The element nitrogen has a first ionization potential of 1402 kJ/mol. The measured first ionization potential of neon is 2081 kJ/mol.